First-principles data

| Compound | Symmetry | Functional | Result | experiment |
|---|---|---|---|---|
| Na₃Ag₂SbO₆ | C2/m | r²SCAN shifted to the HSE06 gap | refractive index at long wavelengths 2.37; electronic permittivity 5.61; birefringence at long wavelengths 1.026; birefringence at 589 nm 5.723; onset of direct absorption at 1 per μm 2.08 eV | - |
| ZnSc₂Se₄ spinel | - | r²SCAN shifted to the HSE06 gap | refractive index at long wavelengths 2.74; electronic permittivity 7.51; refractive index at 589 nm 3.07; onset of direct absorption at 1 per μm 2.14 eV; computed onset above band gap 1.13 eV; onset of direct absorption at 10 per μm 2.83 eV | - |
| ZnNpF₆·3H₂O | C2/c | r²SCAN shifted to the HSE06 gap | refractive index at long wavelengths 1.54; electronic permittivity 2.36; refractive index at 589 nm 1.55; birefringence at long wavelengths 0.038; birefringence at 589 nm 0.040; Abbe number 67 | - |
| K₃Na₃VBr₈ | R-3m | r²SCAN+U+rVV10 shifted to the HSE06 gap | refractive index at long wavelengths 1.66; electronic permittivity 2.75; refractive index at 589 nm 1.68; birefringence at long wavelengths 0.004; birefringence at 589 nm 0.004; Abbe number 39 | - |
| ordered KSbSe₁.₅S₀.₅ | P1 | r²SCAN+rVV10 shifted to the HSE06 gap | refractive index at long wavelengths 2.57; electronic permittivity 6.63; refractive index at 589 nm 3.01; birefringence at long wavelengths 0.647; birefringence at 589 nm 0.966; onset of direct absorption at 1 per μm 2.03 eV | - |
| NaP₂ | C2/m | r²SCAN shifted to the HSE06 gap | refractive index at long wavelengths 2.72; electronic permittivity 7.38; refractive index at 589 nm 3.09; birefringence at long wavelengths 0.643; birefringence at 589 nm 0.836; onset of direct absorption at 1 per μm 2.22 eV | - |
| Cs2PoBr4Cl2 | I4/mmm | r²SCAN+rVV10 shifted to the HSE06 gap | refractive index at long wavelengths 2.05; electronic permittivity 4.20; refractive index at 589 nm 2.16; birefringence at long wavelengths 0.125; birefringence at 589 nm 0.175; Abbe number 12 | - |
| Gd3NCl6 | P-1 | r²SCAN shifted to the HSE06 gap | refractive index at long wavelengths 1.90; electronic permittivity 3.62; refractive index at 589 nm 1.94; birefringence at long wavelengths 0.031; birefringence at 589 nm 0.034; Abbe number 37 | - |
| FrVN2 | Fd-3m | r²SCAN shifted to the HSE06 gap | refractive index at long wavelengths 3.34; electronic permittivity 11.2; refractive index at 589 nm 3.13; onset of direct absorption at 1 per μm 1.25 eV; computed onset above band gap 0.02 eV; onset of direct absorption at 10 per μm 1.49 eV | - |
| K₃BiO₄ | P-1 | r²SCAN shifted to the HSE06 gap | refractive index at long wavelengths 1.80; electronic permittivity 3.23; refractive index at 589 nm 1.87; birefringence at long wavelengths 0.077; birefringence at 589 nm 0.098; Abbe number 13 | - |
| MoO3 | Pnma | r²SCAN shifted to the HSE06 gap | refractive index at long wavelengths 2.33; electronic permittivity 5.43; refractive index at 589 nm 2.45; birefringence at long wavelengths 0.220; birefringence at 589 nm 0.282; Abbe number 14 | refractive index 2.3, electronic permittivity 5.31 |
| Ca₅Co₂N₆ | C2/c | r²SCAN shifted to the HSE06 gap | refractive index at long wavelengths 2.79; electronic permittivity 7.79; refractive index at 589 nm 3.15; birefringence at long wavelengths 0.231; birefringence at 589 nm 0.941; onset of direct absorption at 1 per μm 1.78 eV | - |
| 15R-SiC | R3m | r²SCAN shifted to the HSE06 gap | refractive index at long wavelengths 2.50; electronic permittivity 6.24; refractive index at 589 nm 2.57; birefringence at long wavelengths 0.037; birefringence at 589 nm 0.045; Abbe number 31 | refractive index 2.65 (15R, in the basal plane), electronic permittivity 6.52 (15R, in the basal plane, 300 K); SiC (15-layer polytype, R3m): size of the birefringence 0.0474 (doped, at 584 nm, interference fringes in a prism) |
| sanguite (KCuCl3) | P21/c | r²SCAN shifted to the HSE06 gap | refractive index at long wavelengths 1.79; electronic permittivity 3.21; refractive index at 589 nm 1.86; birefringence at long wavelengths 0.251; birefringence at 589 nm 0.329; Abbe number 12 | refractive index 1.67 (at 589 nm, least principal value, grain immersion in white light) |
| RbKBeBr₄ | P2₁/m | r²SCAN+rVV10 shifted to the HSE06 gap | refractive index at long wavelengths 1.71; electronic permittivity 2.94; refractive index at 589 nm 1.74; birefringence at long wavelengths 0.005; birefringence at 589 nm 0.005; Abbe number 41 | - |
| C₆H₃N₃O₂S | P2₁/c | r²SCAN+rVV10 shifted to the HSE06 gap | refractive index at long wavelengths 2.04; electronic permittivity 4.17; refractive index at 589 nm 2.20; birefringence at long wavelengths 0.365; birefringence at 589 nm 0.468; Abbe number 6.5 | - |
| YCr₂MoO₆ | R3 | r²SCAN+U shifted to the HSE06 gap | refractive index at long wavelengths 2.22; electronic permittivity 4.93; refractive index at 589 nm 2.30; birefringence at long wavelengths 0.019; birefringence at 589 nm 0.017; onset of direct absorption at 1 per μm 3.58 eV | - |
| KIn₂I₃ | I4/mmm | r²SCAN+rVV10 shifted to the HSE06 gap | refractive index at long wavelengths 2.37; electronic permittivity 5.62; refractive index at 589 nm 2.83; birefringence at long wavelengths 0.104; birefringence at 589 nm 0.416; onset of direct absorption at 1 per μm 2.10 eV | - |
| C17H13F4NOS | P-1 | r²SCAN+rVV10 shifted to the HSE06 gap | refractive index at long wavelengths 1.79; electronic permittivity 3.19; refractive index at 589 nm 1.84; birefringence at long wavelengths 0.328; birefringence at 589 nm 0.380; Abbe number 20 | - |
| YSiO₂N | Cmcm | r²SCAN shifted to the HSE06 gap | refractive index at long wavelengths 1.86; electronic permittivity 3.45; refractive index at 589 nm 1.88; birefringence at long wavelengths 0.086; birefringence at 589 nm 0.092; Abbe number 48 | - |
| CsNaNbOF5 | Pbcn | r²SCAN shifted to the HSE06 gap | refractive index at long wavelengths 1.55; electronic permittivity 2.40; refractive index at 589 nm 1.56; birefringence at long wavelengths 0.091; birefringence at 589 nm 0.098; Abbe number 55 | - |